Computed values

crystal & space group & system & theory & remark & result & measured \\
\hline
R-3m Bi(01-12) on Fm-3m Mg2Sn(110) & - & - & r²SCAN+rVV10 with HSE06 band edges & this method failed a lab check: a barrier's change between two metals on one substrate & φ$_{Bn}$ 0.02 eV; φ$_{Bp}$ 0.02 eV & - \\
Mg$_{2}$GeI$_{6}$ & P$\bar{3}$1m, #162 & at a temperature of 300 K & r²SCAN+rVV10 & - & a-axis lattice thermal conductivity of a single 100 nm grain 1.6 W/(m·K); lattice thermal conductivity κ$_{L}$ of an individual 100 nm crystallite along the b axis 1.6 W/(m·K); c-axis κ$_{ph}$ within one 100 nm crystallite 0.41 W/(m·K) & - \\
MoP$_{2}$ & C2/m, #12 & - & DFT (r2SCAN) & - & shear modulus 125 GPa; Young modulus 307 GPa; Poisson's ratio 0.22; density ρ 5.97 g/cc; bulk modulus B 184 GPa; A^U 0.34 & MoP2 (Cmc21): bulk modulus = 238 GPa (equation-of-state fit to compression data) \\
SrMgAg$_{2}$Si$_{2}$ & P$\bar{3}$m1, #164 & - & hybrid DFT (HSE06) & - & electronic density of states near the Fermi level (within about 0.2 eV) 0.333 states/eV per atom; shear modulus (VRH average) 35.09 GPa; VRH-averaged elastic modulus E 88.98 GPa; elastic stiffness c11 143.9 GPa; elastic stiffness c12 48.31 GPa; elastic stiffness c13 30.23 GPa & - \\
MgInGa$_{4}$ & Immm, #71 & - & DFT (r2SCAN) & - & unscreened intraband plasma energy 7.29 eV; lowest unscreened intraband plasma energy over electric-field directions 5.80 eV; lowest volume plasmon energy E$_{p}$ 12.88 eV; −Re(ε)/Im(ε) at a wavelength of 633 nm 0.50; solar absorptance of an opaque sample 24 %; visible light transmission (VLT) through a 10 nm film 10 % & - \\
NpOCl$_{3}$ & P4$_{2}$/mnm, #136 & - & r²SCAN+rVV10 shifted to the HSE06 gap & - & refractive index for 589 nm light polarised normal to the c axis 2.10; refractive index along the c axis at 589 nm 2.09 & - \\
cubic SrTiO3 & Pm-3m & Ti on Sr's site, in the growth that favours it most & r²SCAN with HSE06 band edges & further charges may be stable; The perfect crystal gains by a distortion that a defect or a carrier set off in another calculation, so it is probably unstable at 0 K, and these numbers are for the undistorted form & charge-state +2 formation energy (E$_{F}$ at the VB maximum) -4.46 eV; charge-state +1 formation energy (E$_{F}$ at the VB maximum) -1.82 eV & - \\
Ru$_{3}$CuGa$_{4}$ & Pmmm, #47 & - & DFT (r2SCAN) & - & lightness in the CIE L*a*b* color space 76; a* -3; color parameter b* 6; CIELAB chroma 6 & - \\
As$_{2}$S$_{1.875}$Se$_{1.125}$ & P2$_{1}$/c, #14 & random substitutional alloy & r²SCAN+rVV10 & - & average As–S bond length 2.28 angstrom; average As–Se bond length 2.42 angstrom & - \\
LuScO$_{3}$ & P6$_{3}$/mmc, #194 & - & DFT (PBEsol) & - & atomic volume 13.0 Å3/atom & - \\
Fr$_{2}$Ag$_{2}$ZrSe$_{4}$ & C222, #21 & - & r²SCAN+rVV10 & - & root-mean-square displacement of Fr along one axis at 0 K 0.044 angstrom; root-mean-square displacement of Ag along one axis at 0 K 0.051 angstrom; root-mean-square displacement of Zr along one axis at 0 K 0.038 angstrom; root-mean-square displacement of Se along one axis at 0 K 0.047 angstrom & - \\
BaAl$_{3}$Si & I4mm, #107 & - & DFT (r2SCAN) & - & lightness in the CIE L*a*b* color space 81; a* 0.00; color parameter b* -3; CIELAB chroma 3 & - \\
Si3C & P3m1 & at 12 GPa & SOGGA & - & atomic volume 12.3 Å3/atom & - \\
DyCuS2 & Pnma & at 300 K & DFT (r2SCAN) & - & lattice thermal conductivity κ$_{L}$ 2.0 W/(m·K); lattice thermal conductivity κ$_{l}$ in the absence of isotopic disorder 2.0 W/(m·K); lattice thermal conductivity at a grain size of 100 nm 1.4 W/(m·K); lattice thermal diffusivity (D$_{lat}$) 1.1 mm²/s; C$_{V}$/V 1.87 MJ/(m³ K); specific-heat-weighted anharmonic phonon linewidth in percent of frequency 4.8 & - \\
TiVSe$_{2}$I$_{2}$ & Imm2, #44 & - & r²SCAN+rVV10 & - & magnitude of the Ti spin magnetic moment with spin-orbit coupling 0.68 μB; magnitude of the V spin magnetic moment with spin-orbit coupling 2.00 μB; net spin magnetisation including spin-orbit coupling 3.00 μB per formula unit & - \\
P4/nmm BiOI(001) on F-43m CdTe(100) & - & - & r²SCAN+rVV10 & - & ideal work of separation 0.194 J/m^2; shortest distance across the interface 3.47 angstrom & - \\
ordered Ga$_{0.5}$Al$_{0.5}$Sb & P$\bar{4}$m2, #115 & - & r²SCAN and r²SCAN+rVV10 & - & largest electro-optic tensor element r$_{ij}$ 3.91 pm/V; maximum electro-optic figure of merit n³r 170 pm/V; maximum electro-optic figure of merit n³r/ε (ε along the field) 12.5 pm/V & - \\
Co$_{3}$Zn(10$\bar{1}$0) surface & R$\bar{3}$m, #166 & film thickness 6.5 Å & HSEsol & - & calculated band gap 0.00 eV & - \\
C$_{18}$H$_{18}$O$_{4}$S$_{2}$ & C2, #5 & - & r²SCAN+rVV10 & - & formation enthalpy -0.20 eV/atom & - \\
CdGa$_{4}$Sb$_{4}$Se & R3m, #160 & - & DFT (LDA) & doubtful: it includes the strain energy of another functional's geometry & formation enthalpy -0.19 eV/atom & - \\
YSi(010) (Cmcm) on top of SrCaGe(100) (Pnma) & - & - & r²SCAN+rVV10 with HSE06 band edges & this method failed a lab check: a barrier's change between two metals on one substrate & φ$_{Bn}$ 0.134 eV; φ$_{Bp}$ 0.722 eV & - \\
RbAgCoCl6 & C2 & - & r²SCAN+U+rVV10 & - & energy offset ΔE to the next same-spin valence band 0.00 eV & - \\
Mg$_{2}$ZnSeS$_{2}$ & Cmc2$_{1}$, #36 & Zn monovacancy ($\mathrm{V_{Zn}}$) & hybrid DFT (HSE06) & - & (+2/0) defect level above the top of the valence band 0.94 eV; (+2/0) defect level below the bottom of the conduction band 2.87 eV; (0/−1) defect level above the top of the valence band 1.61 eV; (0/−1) defect level below the bottom of the conduction band 2.20 eV; (−1/−2) defect level above the top of the valence band 1.63 eV; (−1/−2) defect level below the bottom of the conduction band 2.18 eV & - \\
K2ScAlF4Cl4 & I4/mmm & - & DFT (LDA) & - & calculated E$_{g}$^dir 4.108 eV & - \\